Computed values

monoclinic Cu3Pt4Rh2 in C2/m, monoclinic
functional: r²SCAN
formation energy: -0.1 eV per atom

monoclinic C28H10F8Te4 in P2_1/c, monoclinic
functional: LDA
remark: doubtful: it includes the strain energy of another functional's geometry
formation energy: -0.1 eV per atom

YCl3 in C2/m
functional: MACE-MPA-0 (a learned potential that was trained on PBE), at its own relaxed structure and not DFT's
formation energy: -2.3 eV per atom
observed: formation enthalpy -1000 kJ/mol (single crystal, 298 K)

hexagonal Ir3YB2 in P6/mmm, hexagonal
functional: r²SCAN
formation energy: -0.8 eV per atom

Ti5SnSi2 in I4/mcm
functional: r²SCAN
formation energy: -0.6 eV per atom

monoclinic InPS in C2/m, monoclinic
functional: HSE06+D3(BJ)
remark: doubtful: it includes the strain energy of another functional's geometry
formation energy: -0.3 eV per atom

orthorhombic AlCl3 in Cmcm, orthorhombic
functional: r²SCAN
formation energy: -1.6 eV per atom
observed: AlCl3 (C2/m): formation enthalpy -704.3 kJ/mol, or -1.825 eV/atom (298.15 K, evaluated thermochemical table)

monoclinic Bi2GaLa in P2_1/m, monoclinic
functional: r²SCAN+rVV10
formation energy: -0.6 eV per atom

SrCaPb2TeS3 in Pm
functional: HSE06
formation energy: -1.3 eV per atom

triclinic InTlSr2Br5Cl in P1, triclinic
functional: vdW-DF-cx
formation energy: -1.9 eV per atom

LaAgP4O12 in P21/c
functional: r²SCAN
formation energy: -2.5 eV per atom

Tl2ScIO8 in Cmmm
functional: r²SCAN
formation energy: -1.2 eV per atom

rhombohedral InY2O in R-3m, rhombohedral
functional: HSE06
remark: doubtful: it includes the strain energy of another functional's geometry
formation energy: -1.7 eV per atom

monoclinic ordered V2In0.5Ga0.5 in C2/m, monoclinic
functional: PET-OMat-S (machine-learned potential)
formation energy: 0.0 eV per atom

cubic Ge12Si5 in Fd-3m, cubic
functional: HSE06
formation energy: 0.0 eV per atom

cubic Zr8C5 in P4_332, cubic
functional: r²SCAN
formation energy: -0.8 eV per atom

trigonal TcSn16Zr6CeO48 in P3, trigonal
functional: r²SCAN
formation energy: -2.3 eV per atom

tetragonal AuPdBaGe2 in P4/nmm, tetragonal
functional: r²SCAN
formation energy: -0.6 eV per atom

orthorhombic AgPtIr2W4 in Pmm2, orthorhombic
functional: r²SCAN
formation energy: 0.0 eV per atom

Cs2KLaF6 in P21/c
functional: r²SCAN
formation energy: -3.5 eV per atom

orthorhombic Sr2SiO4 in Fddd, orthorhombic
functional: r²SCAN
formation energy: -3.2 eV per atom
observed: Sr2SiO4 (orthorhombic, Pnma): formation enthalpy -2305 kJ/mol (298 K)

MgTi5 in Cm
functional: r²SCAN
formation energy: 0.1 eV per atom

orthorhombic MoSiC2 in Pmn2_1, orthorhombic
functional: MACE-MPA-0 (machine-learned potential)
formation energy: 0.2 eV per atom

FePt5 in P4/mmm
functional: r²SCAN
formation energy: -0.1 eV per atom